First-principles data

| compound | space group | system | theory | result | experiment |
|---|---|---|---|---|---|
| PtY₆O₁₂ | R3̄ | - | DFT (r2SCAN) | isochoric heat capacity (50 K) 53 J/(mol K); isochoric heat capacity (100 K) 158 J/(mol K); isochoric heat capacity (200 K) 308 J/(mol K); isochoric heat capacity (298 K) 380 J/(mol K); isochoric heat capacity (600 K) 446 J/(mol K); isochoric heat capacity (1000 K) 464 J/(mol K) | - |
| BaCoNiAs2 | I-4m2 | - | DFT (r2SCAN) | energy above hull 0.0 meV/atom; cohesive energy 4.13 eV/atom; states at Fermi level 0.64 per eV per atom; unenhanced Sommerfeld coefficient 7.55 mJ/(mol K²); density 6.74 g/cm³ | - |
| La2YGa | Cmcm | - | DFT (r2SCAN) | energy above hull 77 meV/atom; cohesive energy 4.03 eV/atom; states at Fermi level 0.93 per eV per atom; unenhanced Sommerfeld coefficient 8.76 mJ/(mol K²); density 5.63 g/cm³ | - |
| NbZrN | P4/nmm | - | PBEsol+DMFT | electronic heat capacity coefficient γ 3.963 mJ/(mol K²) | - |
| Co₂LiSi | Fm3̄m | - | PBEsol+DMFT | electronic heat capacity coefficient γ 4.748 mJ/(mol K²) | - |
| V5Ni4Pt | P4/mmm | - | DFT (r2SCAN) | energy above hull 94 meV/atom; cohesive energy 5.00 eV/atom; states at Fermi level 0.80 per eV per atom; unenhanced Sommerfeld coefficient 18.8 mJ/(mol K²); density 9.26 g/cm³; formation energy with spin-orbit coupling -0.238 eV/atom | - |
| Pd8CuSi2 | Immm | (001) surface, 11.4 Å film | PBEsol+DMFT | electronic heat capacity coefficient γ 7.38 mJ/(mol K²) | - |
| GaDy₃O₆ | Cmc2₁ | - | DFT (r2SCAN) | vibrational entropy (50 K) 15 J/(mol K); vibrational entropy (100 K) 56 J/(mol K); vibrational entropy (200 K) 141 J/(mol K); vibrational entropy (298 K) 213 J/(mol K); vibrational entropy (600 K) 366 J/(mol K); vibrational entropy (1000 K) 488 J/(mol K) | - |
| Zr₆C₅ | C2/m | - | DFT (r2SCAN) | energy above hull 0.0 meV/atom; cohesive energy 7.54 eV/atom; states at Fermi level 0.23 per eV per atom; unenhanced Sommerfeld coefficient 6.1 mJ/(mol K²); density 6.39 g/cm³ | - |
| Sc₄MgYSe₈ | R3m | - | r2SCAN+rVV10 | energy above hull 85 meV/atom; cohesive energy 5.05 eV/atom; states at Fermi level 0.43 per eV per atom; unenhanced Sommerfeld coefficient 14.0 mJ/(mol K²); density 4.29 g/cm³ | - |
| zircon-type LuVO4 | I41/amd | - | r2SCAN, quasi-harmonic to first order, at constant pressure, with the electrons' part, if any | heat capacity at constant pressure at 300 K by r2SCAN 111.6 J/(mol K) | - |
| Al₈Mn₄ScHf | P4/mmm | - | PBEsol+DMFT | electronic heat capacity coefficient γ 105.92 mJ/(mol K²) | - |
| Ga₃ZnZr₂ | R3̄m | - | DFT (r2SCAN) | energy above hull 53 meV/atom; cohesive energy 4.12 eV/atom; states at Fermi level 0.46 per eV per atom; unenhanced Sommerfeld coefficient 6.48 mJ/(mol K²); density 7.52 g/cm³ | - |
| ZrHfMg | I4mm | - | DFT (r2SCAN) | energy above hull 28 meV/atom; cohesive energy 4.58 eV/atom; states at Fermi level 0.55 per eV per atom; unenhanced Sommerfeld coefficient 3.90 mJ/(mol K²); density 7.07 g/cm³; formation energy with spin-orbit coupling 0.009 eV/atom | - |
| Hg₂Li₇ | P3̄m1 | - | PET-MAD, by thermodynamic integration | melting point by a universal potential 528 K; heat of fusion by a universal potential 46.8 kJ/mol; change of volume on melting by a universal potential 6.8 % | - |
| AlIr₃Sc₄ | P4/mmm | - | DFT (r2SCAN) | energy above hull 60 meV/atom; cohesive energy 6.08 eV/atom; states at Fermi level 0.33 per eV per atom; unenhanced Sommerfeld coefficient 6.32 mJ/(mol K²); density 9.50 g/cm³; formation energy with spin-orbit coupling -0.940 eV/atom | - |
| imiterite HgAg₂S₂ | - | - | r2SCAN+rVV10, harmonic | top of the phonon spectrum by r2SCAN 346 cm⁻¹; vibrational entropy at 298 K by r2SCAN 221.0 J/(mol K); most imaginary phonon (negative, or 0 if there is none) by r2SCAN 0 cm⁻¹; root-mean-square displacement of Ag along one axis at 0 K by r2SCAN 0.0551 Å; mean frequency of Ag's vibrations by r2SCAN 72 cm⁻¹; mean force constant of Ag by r2SCAN 50 N/m | - |
| HfZrRh2 | Amm2 | - | DFT (r2SCAN) | energy above hull 54 meV/atom; cohesive energy 6.61 eV/atom; states at Fermi level 0.62 per eV per atom; unenhanced Sommerfeld coefficient 5.84 mJ/(mol K²); density 11.11 g/cm³; formation energy with spin-orbit coupling -0.876 eV/atom | - |
| BaPtBi2 | Cmmm | - | r2SCAN+rVV10 | energy above hull 12 meV/atom; cohesive energy 4.11 eV/atom; states at Fermi level 0.14 per eV per atom; unenhanced Sommerfeld coefficient 1.36 mJ/(mol K²); density 10.16 g/cm³; formation energy with spin-orbit coupling -0.689 eV/atom | - |
| Sr2Ni2Ge2N | C2/m | - | DFT (r2SCAN) | energy above hull 48 meV/atom; cohesive energy 4.21 eV/atom; states at Fermi level 0.45 per eV per atom; unenhanced Sommerfeld coefficient 7.49 mJ/(mol K²); density 5.58 g/cm³ | - |
| B2 nickel monoaluminide (NiAl) | Pm3̄m | - | PBEsol, quasi-harmonic to first order, at constant pressure, with the electrons' part, if any | heat capacity at constant pressure at 300 K by PBEsol 46.0 J/(mol K) | heat capacity 45.9 J/(mol K) (300 K) |
| RuTaGe | Ima2 | - | DFT (r2SCAN) | energy above hull 37 meV/atom; cohesive energy 6.45 eV/atom; states at Fermi level 0.51 per eV per atom; unenhanced Sommerfeld coefficient 3.57 mJ/(mol K²); density 12.88 g/cm³; formation energy with spin-orbit coupling -0.409 eV/atom | - |
| TiTa4 | R-3m | -3.6% biaxial strain in the (0001) plane, other dimensions held | PBEsol+DMFT | electronic heat capacity coefficient γ 18.660 mJ/(mol K²) | - |
| Ti4MoSi3 | Cmmm | - | PBEsol+DMFT | electronic heat capacity coefficient γ 21.592 mJ/(mol K²) | - |